First-principles data

## intermetallic Ta₃Mo (space group P4/mmm)
r2SCAN results
resistivity from phonons at 300 K (in the basal plane): 13.44 μΩ cm
resistivity from phonons at 300 K (along c): 12.38 μΩ cm
electron-phonon coupling constant λ: 0.820
electrons' mean free path at 300 K: 4.691 nm

## hcp Li, +3% [0001] uniaxial strain, lateral dimensions fixed
PBEsol results
resistivity from phonons at 300 K (in the basal plane): 9.332 μΩ cm
resistivity from phonons at 300 K (along c): 10.24 μΩ cm
electron-phonon coupling constant λ: 0.348
electrons' mean free path at 300 K: 10.89 nm
lab value: unstrained Li (Im-3m): resistivity 8.55 μΩ cm (273 K, conductivity); unstrained Li (phase not stated): electron–phonon coupling constant 0.25 (point-contact (transport-like) lambda, free-electron model, point-contact spectroscopy)

## Os (space group P6₃/mmc)
PBEsol results
resistivity from phonons at 300 K (in the basal plane): 8.038 μΩ cm
resistivity from phonons at 300 K (along c): 5.383 μΩ cm
electron-phonon coupling constant λ: 0.412
electrons' mean free path at 300 K: 8.693 nm
lab value: resistivity 9.52 μΩ cm (293 K), resistivity 9.66 μΩ cm (273 K), electron–phonon coupling constant 0.39 (by McMillan's formula)

## gamma-VH2 (space group Fm-3m), -1% biaxial strain in the (001) plane
PBEsol results
resistivity from phonons at 300 K (in the basal plane): 12.16 μΩ cm
resistivity from phonons at 300 K (along c): 10.96 μΩ cm
electron-phonon coupling constant λ: 0.308
electrons' mean free path at 300 K: 6.102 nm

## intermetallic TaW (space group P4/mmm), periodic 3/3 multilayer
PBEsol results
resistivity from phonons at 300 K (in the basal plane): 8.139 μΩ cm
resistivity from phonons at 300 K (along c): 12.25 μΩ cm
electron-phonon coupling constant λ: 0.473
electrons' mean free path at 300 K: 9.333 nm

## B2 YZn, uniaxial [001] strain of +1.5%
PBEsol results
resistivity from phonons at 300 K (in the basal plane): 70.00 μΩ cm
resistivity from phonons at 300 K (along c): 56.78 μΩ cm
electron-phonon coupling constant λ: 0.809
electrons' mean free path at 300 K: 1.967 nm
lowest optical phonon at the zone centre (negative if imaginary): 145.1 cm⁻¹
lab value: unstrained YZn (β' (ordered beta-brass type), Pm-3m): resistivity 30 μΩ cm (single crystal, 298 K, approximate value)

## intermetallic SrGa₂ (space group P6/mmm)
PBEsol results
resistivity from phonons at 300 K (in the basal plane): 24.75 μΩ cm
resistivity from phonons at 300 K (along c): 56.97 μΩ cm
electron-phonon coupling constant λ: 0.380
electrons' mean free path at 300 K: 6.950 nm

## iridium oxide IrO₂ (space group P4₂/mnm)
r2SCAN results
resistivity from phonons at 300 K (in the basal plane): 7.439 μΩ cm
resistivity from phonons at 300 K (along c): 12.46 μΩ cm
electron-phonon coupling constant λ: 0.168
electrons' mean free path at 300 K: 15.39 nm
lab value: resistivity 28 μΩ cm (rutile, single crystal, in the basal plane, 300 K, resistivity), resistivity 49 μΩ cm (rutile, single crystal, along c, 300 K, resistivity)